Computed values

Within r²SCAN+rVV10, Se3Ti (P2_1/m) (at 300 K) is found to have a phonon thermal conductivity along the a axis of 2.9 W/m-K, a lattice thermal conductivity along the b axis of 6.8 W/m-K and a κL along c of 0.78 W/m-K.
BaCa2Ge2N6Sr2 (C2/m) was studied in r2SCAN, where its G equals 43 GPa and its Young modulus equals 110 GPa.
Within HISS, Te substituting for I in a sheet of CdI2 (1 in 24) is found to have an ionization potential (IP) of 6.97 eV.
CsNaS2Zn (C2/c) was studied in PBEsol, where its minimum optical phonon frequency ω_min at the Γ point (imaginary modes negative) equals 29.44 1/cm, its orientationally averaged electronic relative permittivity εr,∞ equals 4.335 and its directionally averaged long-wavelength refractive index equals 2.082.
I12NiSc7 (R-3) was studied in r²SCAN+rVV10, where its 15 component of the elastic stiffness tensor in Voigt notation equals 0.8 GPa.
the CrF4Sr (001) surface (I4/mcm) (terminated by half a layer of Cr over 2 F, from the bulk band edges) was studied in r²SCAN+U, where its E_vac − E_CBM equals 2.18 eV.
Copper-site vanadium in enargite-type Cu3PS4 (site 2a at 0 0.15 0) was studied in HSE06, where its (+/-) level relative to the valence band maximum equals 1.53 eV and its (+/-) level's depth below the conduction band minimum equals 0.71 eV.
La2Rh2Y (P4/mbm) was studied in r2SCAN, where its La–Rh nearest-neighbor distance equals 2.96 Å and its Y–Rh nearest-neighbor distance equals 2.98 Å.
Within r²SCAN shifted to the HSE06 gap, CrLi4O5 (C2/c) is found to have a refractive index for 589 nm light polarised parallel to the b-axis of 2.31, a refractive index at 589 nm at 29° to the c axis of 2.31 and an index of refraction at 21° to the a-axis for a wavelength of 589 nm of 2.72.
Within r2SCAN, Ba2FeN2 (C2/m) is found to have a max. atomic-sphere spin moment ms of 2.46 μ_B.
Within r2SCAN, CuMnSb2 (P-3m1) is found to have a lightness (L*) of 86, a color coordinate a* of -3, a b* of 6 and a CIELAB chroma of 7.
ordered In0.75Al0.25P0.75Sb0.25 (Pmm2) (+1% biaxial strain in the (100) plane) was studied in revTPSS, where its V/N equals 26.9 Å³ per atom.
Within r²SCAN+U, FeH2LiO6P2 (I-42d) is found to have a magnetic moment of 0.00 Bohr magnetons per atom.
Sc5Co4Sn (P4/mmm) was studied in r2SCAN, where its N(EF) equals 0.31 per eV per atom.
Within r2SCAN, LaNiIn4 (Cmcm) is found to have a La 5d orbital occupancy per atom of 2.3, a band center ε_5d − EF of occupied La states of -2.31 eV, a La 4f orbital occupancy per atom of 0.2, a band center ε_4f − EF of occupied La states of -1.30 eV, a Ni 3d orbital occupancy per atom of 8.9 and a band center ε_3d − EF of occupied Ni states of -1.84 eV.
tristrontium silicate (101) with a calcium chromate (100) overlayer was studied in r²SCAN+rVV10 with HSE06 band edges, where its VBO (CaCrO4 relative to Sr3SiO5) equals -1.79 eV and its CBO (CaCrO4 relative to Sr3SiO5) equals -3.84 eV.
Within r²SCAN+rVV10, Fm-3m PrH2(110) on Pm-3m ScRh3(110) is found to have a work of interfacial separation of 3.57 J/m2, a shortest nearest-neighbour distance across the interface of 1.71 Å and an interfacial contact potential of -2.64 eV.
CaCuLaPd (F-43m) was studied in PBEsol (remark: without LO-TO splitting), where its highest optical phonon frequency at Γ equals 182 1/cm.
Within PBEsol, TiW (I4/mmm) is found to have a DOS within ~0.2 eV of EF of 1.393 states/eV per atom.
Bi2Pd3S2 (I2_13) was studied in r²SCAN with spin–orbit coupling (remark: The undoped crystal's own electrons and holes change the coefficient by 10 μV/K or more up to 10²¹ per cm³ at 300 K, up to 10²¹ at 600 K and up to 10²¹ at 900 K, and the second set's often at heavier doping and lower temperature too. Those values, of which some even have their sign reversed, hang on the overlap, and on giving electrons and holes the same relaxation time. r2SCAN can close a real gap), where its thermoelectric power of the undoped crystal at 300 K equals -2 μV K⁻¹, its thermoelectric power of the undoped crystal at 600 K equals -4 μV K⁻¹ and its thermoelectric power of the undoped crystal at 900 K equals -5 μV K⁻¹.
Within r2SCAN, the (100) surface of PdAu2Zn6 (C2/m) (12.5 Å film) is found to have a work function of 4.27 eV.
HgTe (P3221) was studied in r²SCAN+rVV10, where its phonon cut-off frequency ν_max equals 180 1/cm, its maximum ωLO(Γ) equals 176 1/cm, its average phonon frequency equals 80 1/cm, its Debye characteristic temperature from the first moment of the phonon spectrum equals 154 K, its largest frequency gap in the phonon band structure equals 26 1/cm and its zero-point energy equals 15.0 meV atom⁻¹. Experimentally, HgTe (F-43m) has a zone-centre LO phonon of 138 cm⁻¹ (300 K) and a Debye temperature of 141.5 K.
The (10-11) surface of K2Pb(OH)6 (R-3) (ending in H over O) was studied in r2SCAN, where its direction-averaged surface stress (tensile positive) equals 0.1 N/m.
Within HSE06+D3, AuRb (F-43m) is found to have a V/N of 56.1 Å³ per atom. In the lab, AuRb (Pm-3m) shows a volume of 34.64 Å³/atom (diffraction).
ClF2Ga (C2/m) was studied in r²SCAN+rVV10, where its G equals 24 GPa and its Young modulus equals 59 GPa.
C15H13N3 (P-1) was studied in r²SCAN+rVV10, where its electron effective mass me* (11° off the b-axis) equals 5.4 m_0, its electron effective mass me* at 25° to [1−11] equals 9.1 m_0 and its electron effective mass me* at 11° to [10−1] equals 13 m_0.
Within r²SCAN+U, AsF5Sr2Ti2 (Fmm2) is found to have a magnetic moment of 0.00 Bohr magnetons per atom.
Within r2SCAN, O6PScZn2 (C2/c) is found to have a calculated band gap of 3.62 eV.
Within r2SCAN, Ga2NTi6 (P4/mmm) is found to have a G of 62.1 GPa, a Young modulus of 163 GPa, a Poisson's ratio ν of 0.31, a calculated density of 5.48 g cm⁻³, a bulk modulus of 141 GPa and a Ranganathan–Ostoja-Starzewski anisotropy index of 0.55.
Fe3GaO9Rh2 (P6_3/mcm) was studied in r²SCAN+U, where its magnetization allowing for noncollinear spins equals 0.00 T and its net magnetisation per magnetic atom with non-collinear spins allowed equals 0.00 μ_B.
The 119Sn Mössbauer spectrum of Y12Ni5Sn (Immm) was studied in r2SCAN, where its δ(Sn) relative to CaSnO3 or SnO2 equals 1.66 mm/s, its QS(Sn) equals -0.39 mm/s, its Vzz at the Sn nucleus equals 4.62 ×10²¹ V/m² and its asymmetry parameter η of the Sn EFG tensor equals 0.41.
Within r2SCAN, NpO6Pb2Pt (C2/m) is found to have a Np–O nearest-neighbor distance of 1.91 Å, a Pt–O nearest-neighbor distance of 2.02 Å and a Pb–O nearest-neighbor distance of 2.51 Å.